Simulation summary

| Crystal | Symmetry | Case | Theory | Remark | Result | lab value |
|---|---|---|---|---|---|---|
| PbBaI | R-3m | +1% uniaxial strain along [11-20] | HSEsol | - | calculated VBM–CBM gap 0.00 eV | - |
| tetragonal InGaAs2(112) [zincblende (110)]/cubic Ge(110), lattice match 3 | - | - | r2SCAN+rVV10 | - | ideal work of separation (W_sep) 1.97 J m⁻²; d_min (film–substrate) 2.44 angstrom; dipole-induced potential shift at the interface -0.245 eV | - |
| NiCu2O3 | Pmmn | - | r2SCAN+U+rVV10 | - | maximum local magnetic moment 1.65 Bohr magnetons; Js 0.00 T; E(lowest non-FM order) − E(FM) -84 meV per magnetic atom | - |
| CrSeS | P6_3mc | at 300 K | r2SCAN+rVV10 | - | κph ∥ a 44 W m-1 K-1; κL,b 44 W m-1 K-1; κL,c 2.4 W m-1 K-1 | - |
| YPO4 (yttrium orthophosphate) | P2_1/c | at 300 K | r2SCAN meta-GGA | - | phonon frequency at which cumulative κ_lat reaches 50% of the total 77 1/cm; phonon frequency at which cumulative κ_lat reaches 90% of the total 235 1/cm | - |
| GaSiTe | R-3m | - | HSE06 + SOC | - | Seebeck coefficient S of the undoped material at 600 K -54 μV/K; Seebeck coefficient S of the undoped material at 900 K -46 μV/K | - |
| TaTi5O12 | C2/m | - | PET-OMat-S (machine-learned potential) | - | G_VRH 104.1 GPa; E_VRH 267.9 GPa; Poisson's ratio (Hill) 0.287; polycrystalline longitudinal sound velocity 8.218 km/s; transverse wave speed cT in a polycrystalline solid 4.495 km/s; Debye temperature from elastic constants 671.8 K | - |
| C14 Laves phase Ru2Zr | - | - | r2SCAN meta-GGA | - | reflectivity at 450 nm 62 %; reflectivity at 550 nm 66 %; reflectivity at 633 nm 68 %; reflectivity at 650 nm 68 % | - |
| amorphous La0.1818Si0.1818O0.6364 | - | substitutional Sr impurity at the La site, mean over sites | HSE06 hybrid DFT | this method failed its lab check; a learned potential made the glass | acceptor ionization energy (0/-) 1.11 eV; charge-state transition level (0/-) under the CBM 4.72 eV | - |
| RhAs4 | P2_1/c | - | r2SCAN meta-GGA | - | ε2 at 3 eV excluding the intraband (Drude) term 18; ε2 at 5 eV excluding the intraband (Drude) term 14 | - |
| ZnCuCa2 | P4/mmm | - | r2SCAN meta-GGA | - | N_3d(EF) of Ca in states/(eV·Ca atom) 0.76; N_3d(EF) of Cu in states/(eV·Cu atom) 0.064; N_3d(EF) of Zn in states/(eV·Zn atom) 0.007 | - |
| tetragonal Nb5Si3(110)/cubic ScAl3(111), lattice match 2 | - | - | r2SCAN+rVV10 | - | ideal work of separation (W_sep) 3.22 J m⁻²; d_min (film–substrate) 2.63 angstrom; ΔΦ (Nb5Si3 relative to ScAl3) -0.344 eV | - |
| Pt3P2 | P-4m2 | - | DFT-LDA | - | calculated VBM–CBM gap 0.00 eV | - |
| Mn3Fe13 | Amm2 | - | r2SCAN meta-GGA | - | volume 12.1 Å^3/atom | - |
| Sc2RuSnC | P4/mmm | - | r2SCAN meta-GGA | - | mean net atomic charge of Sc from Bader analysis 1.57 e; mean net atomic charge of Ru from Bader analysis -0.36 e; mean net atomic charge of Sn from Bader analysis -1.13 e; mean net atomic charge of C from Bader analysis -1.65 e | - |
| GaY4PTe2 | P2/m | - | r2SCAN+rVV10 | - | 400–700 nm absorption cross section per volume of a sphere in water in the small-particle limit 14 μm²/μm³; 700–1350 nm absorption cross section per volume of a sphere in water in the small-particle limit 9.4 μm²/μm³ | - |
| RuKRbBr6 | C2 | - | r2SCAN+rVV10 | - | hole effective mass along the a axis 22 mₑ | - |
| GaTeI | P2_1/c | - | r2SCAN+rVV10 | - | centre of gravity of the occupied Te 5p states with respect to the top of the valence band -2.17 eV; n(I 5p) per atom summed over filled states 5.2; centre of gravity of the occupied I 5p states with respect to the top of the valence band -1.58 eV | - |
| HgLiRbF6 | P312 | on the lattice of KLiHgF6 | M11-L | - | N(E) within ~0.2 eV of EF 1.071 states/eV per atom | - |
| GaNi11Ge6O24 | P-3m1 | - | r2SCAN meta-GGA | the magnetic order is undecided | maximum local magnetic moment 1.64 Bohr magnetons; Js 0.59 T; magnitude of the spin polarisation of the Fermi-level density of states 91 %; E(lowest non-FM order) − E(FM) 1 meV per magnetic atom | - |
| Fr2O2F6 | P1 | - | r2SCAN meta-GGA | - | convex hull distance ΔE_hull 19 meV/atom; theoretical density 4.63 g cm⁻³; ΔEf with SOC -1.207 eV per atom | - |
| LaZr4Se8 | R-3m | - | r2SCAN+rVV10 | - | N_5d(EF) of La in states/(eV·La atom) 0.28; N_4f(EF) of La in states/(eV·La atom) 0.13; N_4d(EF) of Zr in states/(eV·Zr atom) 0.80; N_4p(EF) of Se in states/(eV·Se atom) 0.090 | - |
| SiSe2 (silicon diselenide) | P-4m2 | - | r2SCAN+rVV10 | - | volume 24.8 Å^3/atom | SiSe2 (Ibam): volume 28.25 Å³/atom (diffraction) |
| SnInMg2 | P4/mmm | - | r2SCAN meta-GGA | - | zz component of the Mg electric-field-gradient tensor in its principal axis system 0.04 ×10²¹ V/m²; η of the EFG at Mg 0.50; modulus of the magnesium nuclear quadrupole coupling e²Qq/h 0.206 MHz; Mg NQR frequency ν_NQR (highest line) 0.059 MHz; zz component of the In electric-field-gradient tensor in its principal axis system -5.53 ×10²¹ V/m²; η of the EFG at In 0.00 | - |
| InGaYLa | F-43m | - | r2SCAN+D3(BJ) | - | volume 26.3 Å^3/atom | - |
| In2SrAs2 | P6_3/mmc | - | HSEsol | - | calculated Eg (direct) 0.25 eV | - |
| ordered Sn0.5Si0.125Ge0.375 | Cm | +1% uniaxial strain along [001] | GGA-PBEsol | - | lowest optical phonon frequency at Γ (imaginary shown as negative) 35.99 1/cm | - |
| Bi5MnLa3 | P6_3/mcm | - | r2SCAN+rVV10 | - | n(La 5d) per atom summed over filled states 2.1; n(La 4f) per atom summed over filled states 0.2; centroid of the occupied La 4f PDOS (EF = 0) -1.18 eV; n(Mn 3d) per atom summed over filled states 5.5; centroid of the occupied Mn 3d PDOS (EF = 0) -3.45 eV; n(Bi 6s) per atom summed over filled states 1.7 | - |
| pyrochlore Ti2Ce2O7 | - | - | r2SCAN+U | - | Js 0.17 T | - |
| CaMnBi2 | P4/nmm | - | r2SCAN+rVV10 | - | theoretical density 7.71 g cm⁻³ | - |
| Mg4Pd5Cu | P4/mmm | - | r2SCAN meta-GGA | - | zz component of the Cu electric-field-gradient tensor in its principal axis system 1.52 ×10²¹ V/m²; η of the EFG at Cu 0.00; modulus of the copper nuclear quadrupole coupling e²Qq/h 8.06 MHz; Cu NQR frequency ν_NQR (highest line) 4.03 MHz | - |
| NaIrO3 | Cmcm | - | r2SCAN meta-GGA | - | volume 11.2 Å^3/atom | - |